r²SCAN+rVV10 predicts that TiSb3S8 [R-3m] (600 K) has a median group velocity of heat-carrying phonons along the direction of lowest thermal conductivity of 1.6 km s⁻¹ and a κ-weighted median phonon lifetime for transport along the least conductive direction of 37 ps.

r2SCAN gives Hf2TiNi4As4 [Pm] a density of states at the Fermi energy of 0.15 per eV per atom.

r²SCAN+SOC gives holes in ZnInAsTe [R3m] (remark: The undoped crystal's own electrons and holes change the coefficient by 10 μV/K or more up to 10¹⁸ per cm³ at 600 K and up to 10¹⁹ at 900 K, and the second set's often at heavier doping and lower temperature too. Those values hang on the gap, and on giving electrons and holes the same relaxation time. r2SCAN usually makes a gap too narrow. HSE06 gives these bands a gap of 0.81 eV) a max. power factor/τ (T = 300 K) of 5.5 ×10¹⁰ W/(m K² s), a max. power factor/τ (T = 600 K) of 18 ×10¹⁰ W/(m K² s) and a max. power factor/τ (T = 900 K) of 39 ×10¹⁰ W/(m K² s).

r²SCAN+U shifted to the HSE06 gap gives Sr3InCrO6 [R-3c] a n⊥c (λ = 589 nm) of 1.96 and a refractive index n in the crystallographic c direction at λ = 589 nm of 2.07.

SevenNet-l3i5 (machine-learned potential) gives LaSc2Cu [P4mm] a min. optical phonon freq. at Γ (imag. as negative) of 59.80 cm^-1.

r²SCAN+rVV10 shifted to the HSE06 gap gives C4H5N3BrCl [P-1] a refractive index at 589 nm in a direction 30° from the b axis of 1.61, a refractive index at 589 nm at 30° to the c axis of 1.92 and a RI at 589 nm (vibration direction 37° from a) of 2.13.

HSE06 gives BaSrCa4P2As2 [I4mm] a calculated energy band gap of 2.26 eV.

AM05 predicts that AgCaAsS4 [I-4] has an atomic volume of 25.2 Å³/atom.

r²SCAN+rVV10 predicts that Hg2SnGeAs4 [I-4] has a per-atom electron population of the occupied Hg(5d) states of 9.9, an occupied Hg 5d band centre relative to EF of -7.30 eV, a per-atom electron population of the occupied Sn(5s) states of 1.3, an occupied Sn 5s band centre relative to EF of -8.30 eV, a per-atom electron population of the occupied Sn(5p) states of 2.2 and a per-atom electron population of the occupied Ge(4s) states of 1.3.

MACE-MPA-0 (machine-learned potential) gives Y2PdGe [Amm2] (remark: without LO-TO splitting) a maximum zone-center phonon frequency (no LO-TO splitting) of 173 cm^-1.

r²SCAN+rVV10 gives K2PaI2Br4 [C2/m] a magnitude of the Pa spin magnetic moment with spin-orbit coupling of 0.90 μB and a net spin magnetisation including spin-orbit coupling of 0.94 μB per formula unit.

r2SCAN predicts that CaPtGa4 [Cmcm] has an optical reflectivity R at 450 nm of 61 %, an optical reflectivity R at 550 nm of 65 %, an optical reflectivity R at 633 nm of 66 % and an optical reflectivity R at 650 nm of 67 %.

HSE06 gives K2Mn3(AsO4)3 [C2/c] a calculated energy band gap of 0.00 eV.

r2SCAN gives LaCo2Al3 [Cmcm] a per-atom electron population of the occupied Al(3p) states of 2.3 and an occupied Al 3p band centre relative to EF of -3.19 eV.

r²SCAN+U gives Mg2CrWO6 [P1] an antiferromagnetic-to-paramagnetic transition temperature of 102 K, a magnetic transition temperature from mean-field theory (MFT) of 182 K, a Curie–Weiss temperature of 14 K, a magnon energy bandwidth of 103 meV, a highest magnon speed of 12 km s⁻¹ and a magnon velocity (minimum) of 3.0 km s⁻¹.

r2SCAN predicts that CmPd3 [Pm-3m] has a dNN(Cm–Pd) of 2.93 Å.

r2SCAN predicts that K2Zr(IO3)6 [R-3] has an E_form of -0.95 eV per atom.

vdW-DF2 gives Bi substituting for Pd in C11b Ti2Pd (1 out of 9) (remark: doubtful: it includes the strain energy of another functional's geometry) a ΔE_sub of 2.31 eV.

r²SCAN+rVV10 predicts that AgSbTe2 [P4/mmm] has a density of states at the Fermi energy including spin-orbit interaction of 0.35 per eV per atom.

anisotropic Eliashberg theory in r²SCAN predicts that Mo2Tc [P-3m1] has an anisotropic Eliashberg Tc (r2SCAN) of 23.2 K.

Experiment gives unstrained SiC (P3m1) a volume of 10.33 Å³/atom (diffraction). vdW-DF-C09 predicts that 15R-silicon carbide ((11-20)-plane biaxial strain: -0.8%) has an atomic volume of 10.4 Å³/atom.

LDA gives ordered ZnS0.8Te0.2 [I-4] a calculated energy band gap of 2.07 eV.

r2SCAN predicts that YSn2 [Cmcm] has a principal plasma energy ratio ħω_p,mid/ħω_p,max of 0.82, a solar-weighted absorptance of a planar surface of 37 %, a T_vis (daylight, 10 nm thick film) of 25.7 %, a localised surface plasmon Q factor (−ε1/ε2) for 555 nm light of 0.20, a reflectance (555 nm) of 55 % and a reflectivity difference ΔR between polarisations at λ = 555 nm of 4 points.

r²SCAN shifted to the HSE06 gap predicts that TiCrRuAl [F-43m] has an α_dir(589 nm) of 64 per μm and an ideal solar conversion efficiency of a 0.5 micron thick PV cell without phonon-assisted absorption of 21.5 %.